With r²SCAN, we obtain for orthorhombic Ca₅Pd in Pmma, orthorhombic a plasma frequency of 2.70 eV, a Fermi-surface rms average of vF of 3.54 ×10⁵ m/s, an interconnect figure of merit ρλ of 25.8 ×10⁻¹⁶ Ω m², a lowest plasma frequency ωp of 2.64 eV, a largest principal plasma frequency of 2.76 eV and a product of resistivity and electron mean free path along the most favourable axis of 25.0 ×10⁻¹⁶ Ω m². With r²SCAN, we obtain for orthorhombic AlCuS₄Zr in Imma, orthorhombic (at 300 kelvin) an a-axis phonon thermal conductivity κph of 3.2 W/m·K, a lattice thermal conductivity along the b axis of 3.1 W/m·K and a c-axis lattice thermal conductivity of 2.5 W/m·K. Calculations on monoclinic NbO₆ScSr₂ in C2/m, monoclinic with r2SCAN shifted to the HSE06 gap yield a direct absorption edge (α = 1 μm⁻¹) of 4.77 eV, a computed absorption onset energy minus bandgap of 0.27 eV, a direct absorption edge (α = 10 μm⁻¹) of 5.01 eV, an optical absorption coefficient for vertical transitions at a wavelength of 589 nm of 0.00 per μm and an ideal solar conversion efficiency of a 0.5 micron thick PV cell without phonon-assisted absorption of 0.0 %. Calculations on the 193Ir Mössbauer spectrum of Ca2Ir2Si2C in C2/m with r²SCAN yield an Ir isomer shift δ (vs. Ir metal) of 0.86 mm/s. With r2SCAN+U, we obtain for LuMnO3 in P63cm a n(Lu 5d) per atom summed over filled states of 1.2, an occupied Lu 5d band center relative to the valence band maximum of -3.50 eV, a n(Lu 4f) per atom summed over filled states of 14, an occupied Lu 4f band center relative to the valence band maximum of -2.08 eV, a n(Mn 3d) per atom summed over filled states of 4.9 and an occupied Mn 3d band center relative to the valence band maximum of -3.22 eV. Calculations on monoclinic AuCl₄Rb in C2/c, monoclinic (using the r2SCAN-rVV10 relaxed structure) with HSE06 with spin-orbit coupling yield a computed E_gap of 3.15 eV. In experiments on it, the optical gap is 2.37 eV (layered ABX4 type, monoclinic, powder absorption spectroscopy). Calculations on triclinic AuCuIn₂Pd₆ in P1̄, triclinic ((001) biaxial strain, ε = +0.8%) with r²SCAN yield an average volume per atom of 15.9 Å^3/atom. Calculations on C22H18Br4O4 in C2/m with r2SCAN + spin-orbit coupling yield a valence-band spin splitting of 0.00 meV, a valence-band linear Rashba/Dresselhaus spin-splitting coefficient of 0.00 eV Å, a conduction-electron spin splitting of 0.00 meV and a spin-splitting coefficient α for conduction electrons of 0.00 eV Å. With r2SCAN+rVV10, we obtain for MgCdS2 in R-3m a volumetric mass density of 4.43 g/cm3 and an atomisation energy per atom of 3.53 eV atom⁻¹. Calculations on orthorhombic CuLaSe₂SnTe in Cmcm, orthorhombic with r2SCAN+rVV10 yield a formation energy relative to the convex hull of 131 meV/atom, an atomisation energy per atom of 4.30 eV atom⁻¹, a volumetric mass density of 6.11 g/cm3 and a formation energy per atom including spin-orbit coupling of -1.000 eV atom⁻¹. Calculations on orthorhombic CoCuNi₂ in Pmmm, orthorhombic with r²SCAN yield a reflectance at a wavelength of 450 nm of 65 %, a reflectance at a wavelength of 550 nm of 67 %, a reflectance at a wavelength of 633 nm of 71 % and a reflectance at a wavelength of 650 nm of 71 %. With r²SCAN, we obtain for rhombohedral BiNb₃O₂₄P₆ in R3, rhombohedral a formation energy relative to the convex hull of 0.0 meV/atom, an atomisation energy per atom of 5.74 eV atom⁻¹, a volumetric mass density of 3.53 g/cm3 and a formation energy per atom including spin-orbit coupling of -2.480 eV atom⁻¹. With HSE, we obtain for trigonal BiCsMo₂O₈ in P3̄, trigonal a computed E_gap of 4.73 eV. With r2SCAN+U, we obtain for AgNiF3 in Cmcm (at 300 K) an intragrain lattice thermal conductivity along a for a grain size of 100 nm of 3.6 W/m·K, a lattice thermal conductivity along the b axis within a single 100 nm grain of 1.2 W/m·K and an intragrain lattice thermal conductivity along c for a grain size of 100 nm of 3.0 W/m·K. With r²SCAN, we obtain for triclinic AsClF₃K in P1̄, triclinic a conduction-band density-of-states effective mass of 9.7 m0, a Nc at 300 K of 7.6e+20 per cm³, an energy difference between the first and second conduction bands of 0.01 eV, a hole effective mass of 6.3 m0, a valence-band density-of-states effective mass of 7.8 m0 and a valence-band effective DOS at 300 K of 5.4e+20 per cm³. Calculations on Hf2Nb4CN5 in P3m1 with MS1 yield a computed E_gap of 0.00 eV. Calculations on the O-O pair (Oᵢ–Oᵢ) in cubic O₃Y₂ with r²SCAN (remark: O_i–O_i(-4) is lower with its parts further apart) yield a charge-state transition level (-4/-2) referenced to the VBM of 2.04 eV. Calculations on tetragonal Al₁₁GaO₂₄Se₂Sr₈ in P4̄, tetragonal with r²SCAN yield a shear modulus G of 33 GPa and a Young's modulus E of 88 GPa. With HSE06 + spin-orbit coupling, we obtain for valence-band holes in orthorhombic AlNaP₂S₆ in Fdd2, orthorhombic a Seebeck coefficient α for a doping density of 1e+18/cm³ at 300 K of 753 μV K⁻¹, a Seebeck coefficient α for a doping density of 1e+19/cm³ at 300 K of 555 μV K⁻¹, a Seebeck coefficient α for a doping density of 1e+20/cm³ at 300 K of 356 μV K⁻¹ and a Seebeck coefficient α for a doping density of 1e+21/cm³ at 300 K of 154 μV K⁻¹. With GFN1-xTB (tight binding), we obtain for trigonal GaInP₂ in P3m1, trigonal (under biaxial strain of +3% in the (0001) plane, other dimensions fixed) a strain energy of 20.14 meV/atom and an average of the two in-plane principal stresses (tension taken as positive) of 4.165 GPa. With r2SCAN+rVV10, we obtain for hexagonal AgAsBa in P6̄m2, hexagonal a zz component of the As electric-field-gradient tensor in its principal axis system of -10.7 ×10²¹ V/m², a η of the EFG at As of 0.00, a magnitude of CQ(As) of 80.3 MHz and an As NQR frequency ν_NQR (highest line) of 40.2 MHz. With r2SCAN+U and HSE06, we obtain for monoclinic B₇Fe₃O₁₄ in Cc, monoclinic a max. longitudinal piezo coefficient e of 0.34 C m⁻², a maximum longitudinal piezoelectric strain coefficient of 1.4 pC/N, a largest shear component of the piezoelectric strain tensor of 1.5 pC/N, a hydrostatic piezoelectric strain coefficient (magnitude) of 1.9 pC/N, a maximum longitudinal piezoelectric voltage coefficient g33* of 25.6 mV m/N and a maximum piezoelectric coupling k² for the thickness mode of 0.9 %. Calculations on triclinic Ag₂BaGeSSe₃ in P1, triclinic with r2SCAN+rVV10 yield a C11 of 66.3 GPa, a C12 of 33.4 GPa, a C13 of 32.4 GPa, a C22 of 57.7 GPa, a C23 of 33.2 GPa and a C33 of 84.0 GPa. Calculations on 4H SiC (112̄0) with an AlN (112̄0) overlayer with r2SCAN+rVV10 with dielectric-dependent hybrid r2SCAN band edges (remark: this method missed its lab check) yield a valence band offset (AlN relative to SiC) of -2.40 eV and a conduction band offset (AlN relative to SiC) of 0.80 eV. With r2SCAN+rVV10, we obtain for Ca₂GeO₄ (010)/CaTiO₃ (010) an ideal work of separation (W_sep) of 1.63 J/m2, a minimum atom–atom distance between film and substrate of 1.89 Å and an interfacial dipole of -0.62 eV. With r²SCAN, we obtain for hexagonal N₃SnY₄ in P6₃/mmc, hexagonal a DOS at the Fermi level (SOC included) of 0.16 per eV per atom. Calculations on monoclinic Ni₄Sc in C2/m, monoclinic with r2SCAN + spin-orbit coupling yield a dimensionless magnetic hardness (κ) of 1.92, an upper bound on (BH)_max of 8 kJ/m³ and a spin part of the magnetisation of 0.20 T. With r²SCAN, we obtain for KTlSnF6 in P-31c a zz component of the K electric-field-gradient tensor in its principal axis system of 1.76 ×10²¹ V/m², a η of the EFG at K of 0.00, a magnitude of CQ(K) of 2.56 MHz, a K NQR frequency ν_NQR (highest line) of 1.28 MHz, a zz component of the Tl electric-field-gradient tensor in its principal axis system of 6.00 ×10²¹ V/m² and a η of the EFG at Tl of 0.00. Calculations on tetragonal B₃InP₂Sb₂ in P4̄m2, tetragonal with PET-MAD-S 1.6 (machine-learned potential) yield a minimum optical phonon frequency ω_min at the Γ point (imaginary modes negative) of 81.99 cm^-1. With r2SCAN+rVV10 and r2SCAN, we obtain for cubic Au₃Se₄V in P4̄3m, cubic a C11 of 62.2 GPa, a C12 of 22.5 GPa and a C44 of 11.3 GPa. With r²SCAN, we obtain for Mo2RhAg in Pmmm an E_form of 0.24 eV atom⁻¹. Calculations on tetragonal CaCoF₆Ni in P4₂nm, tetragonal with r2SCAN+U and HSE06 yield a highest infrared-active longitudinal optical mode frequency of 532 cm^-1.